DFT results

Crystal  Symmetry  System  Theory  Remark  Result  observed
wurtzite ZnO  P63mc  -  DFT (r2SCAN)  -  electron Frohlich coupling 0.740; electron polaron binding 52 meV; electron polaron mass 0.23 m_e; hole Frohlich coupling 2.01; hole polaron binding 144 meV; hole polaron mass 2.7 m_e  -
Zn$_{5}$MgSe$_{6}$  Pmm2  -  N12  -  volume 23.0 Å³ per atom  -
BeZn$_{3}$S$_{4}$  R3m  -  DFT (r2SCAN)  -  electronic permittivity 5.30; ionic permittivity 3.06; refractive index 2.30; birefringence 0.015; reflectance below the gap 0.156; electronic polarisability 20.6 Å³ per formula unit  -
Al$_{4}$La$_{2}$O$_{9}$  Pbam  -  r2SCAN shifted to the HSE06 gap  -  refractive index at 589 nm (along a) 1.89; refractive index at 589 nm (along b) 1.89; refractive index at 589 nm (along c) 1.82  -
Al$_{6}$MoTi  P4/mmm  -  DFT (r2SCAN)  -  net moment 0.00 μB per atom  -
NiLaO$_{3}$  P4/mbm  -  r2SCAN+U  -  volume 11.3 Å³ per atom  NiLaO3 (R-3c): volume = 11.25 Å³/atom (diffraction)
antimony oxysulfide (Sb$_{2}$OS$_{2}$)  C2/m  -  SevenNet-0 (machine-learned potential)  -  volume 23.9 Å³ per atom  Sb2OS2 (P-1): volume = 21.36 Å³/atom (diffraction)
tavorite-type LiAlPO$_{4}$F  -  -  DFT (r2SCAN)  -  electron mass (at 17° from the normal to the bc plane) 0.55 m_e; electron mass (across that direction) 0.52 m_e  -
AlPd$_{2}$Ba$_{2}$  R$\bar{3}$m  -  r2SCAN+rVV10  -  width of hyperbolic range 0.00 eV; mean interband ε2 from 800 to 2500 nm 24  -
CuPtSc$_{2}$  Fm$\bar{3}$m  -  DFT (r2SCAN)  -  shear modulus 45.7 GPa; Young's modulus 122 GPa; Poisson ratio 0.34; density 8.36 g/cm³; hydrostatic bulk modulus 124 GPa; universal anisotropy index 0.22  -
MoN$_{2}$F$_{4}$  P$\bar{1}$  -  GW (G0W0@r2SCAN)  -  calculated least direct gap 3.22 eV; calculated band gap with spin-orbit coupling 3.14 eV; quasiparticle weight at valence top 0.70; quasiparticle weight at conduction bottom 0.72  -
BeZn2S2Se  P3m1  -  WC  -  mean electron mass 0.18 electron masses  -
AgRhSr  Imma  -  DFT (r2SCAN)  metallic, and in good metals electrons carry most of the heat  bulk over shear modulus 2.67; longitudinal sound speed 3.99 km/s; transverse sound speed 2.00 km/s; mean sound speed 2.24 km/s; Debye temperature 242 K; minimum lattice thermal conductivity 0.59 W/(m K)  -
In$_{2}$AuLa  I4/mmm  -  DFT (r2SCAN)  -  unscreened plasma energy of free electrons 4.42 eV; least unscreened plasma energy over polarisations 3.77 eV; lowest plasmon 11.65 eV; plasmonic quality −ε1/ε2 at 633 nm 1.1; sunlight absorbed by an opaque piece 28 %; daylight through a 10 nm film 31 %  -
Ti$_{60}$Ta$_{20}$Zr$_{20}$ glass  -  -  DFT (r2SCAN)  a learned potential made the glass; some cells are partly ordered  Kubo-Greenwood resistivity at 300 K 159 μΩ cm  -
ZnAu$_{2}$Y  Fm$\bar{3}$m  Au-197 Moessbauer spectrometry  DFT (r2SCAN)  -  quadrupole splitting (Au) 0.00 mm/s  -